First-principles data

With DFT-r2SCAN, we obtain for LuBiO4 (C2/c) a d_NN(Bi–O) of 2.03 Å and a d_NN(Lu–O) of 2.23 Å.
With r2SCAN+rVV10, we obtain for BaSrBiInS5 (Cmc21) a magnetic moment per atom of 0.00 μB per atom.
With DFT-HSE06, we obtain for YWO4 (Cmmm) a bulk modulus B of 199 GPa.
Calculations on low-temperature tetragonal Pr2NiO4 with r2SCAN+U yield an E(VB) − E(VB−1) in the spin channel of the valence-band maximum of 0.00 eV.
Calculations on NbNi6Cu (P-6m2) with DFT-r2SCAN yield a NN Ni–Ni separation of 2.45 Å, a d_NN(Ni–Cu) of 2.51 Å and a d_NN(Nb–Ni) of 2.54 Å.
As measured, unstrained Ga2Se2Te (I41md) has a = 7.261, c = 10.72 Å (diffraction). Calculations on Ga2Se2Te (I41md) ((001)-plane biaxial strain: +0.75%) with DFT-HSE06 yield a unit-cell parameter a of 7.404 Å, a unit-cell parameter c of 10.84 Å, a density ρ of 4.749 g/cm3, a ⟨d_NN⟩ of 2.458 Å, a shortest Te–X distance (X in the first shell) of 2.573 Å and a longest Te bond length in the first coordination shell of 2.573 Å.
With r2SCAN+rVV10 with HSE06 band edges, we obtain for N_Se in SiSeS (P21/c) (remark: further charges may be stable) an emission bandwidth at 300 K for electron capture by a center of charge 0 of 0.46 eV.
With r2SCAN+rVV10, we obtain for CuAl2 (101) (I4/mcm) grown on Si (100) (Fd-3m) (remark: this method failed a lab check: work of separation) a work of interfacial separation of 1.87 J m-2.
Calculations on Zr4Co2N (Fd-3m) with DFT-r2SCAN yield an elastic constant C11 of 263 GPa, an elastic constant C12 of 98.3 GPa and an elastic constant C44 of 79.2 GPa.
Calculations on β1-Cu3Al (+0.75% strain applied along the [111] axis) with r2SCAN+D3(BJ) yield a cell volume per atom of 11.9 A^3/atom.
Calculations on the (103) surface of Ba4Bi2O (I4/mmm) (ending in half a plane of Ba over Bi, from the bulk band edges) with r2SCAN+rVV10 yield a CBM depth below vacuum of 1.18 eV.
With RPBE, we obtain for the (10-12) LaAlSi2 surface (P-3m1) a RPBE adsorption energy of H of -0.23 eV.
Calculations on Ba2Ag3Sn5 (P-4m2) with DFT-r2SCAN yield a total DOS at the Fermi energy calculated with SOC of 0.32 per eV per atom.
With DFT-HSE06, we obtain for CrHfF6 (I4/mmm) (at 3 GPa) (remark: doubtful) a computed VBM–CBM gap of 3.16 eV.
With r2SCAN+rVV10 with HSE06 band edges, we obtain for Fm-3m MgO(100) on P21/c As2Se3(010) a VBM of the film relative to the substrate of -0.78 eV and a CBM of the film relative to the substrate of 3.95 eV.
Calculations on CaNi4As3 (P4/mmm) with DFT-r2SCAN yield an optical absorption per unit volume of a small spherical particle in water between 400 and 700 nm of 22 μm²/μm³ and an optical absorption per unit volume of a small spherical particle in water between 700 and 1350 nm of 7.6 μm²/μm³.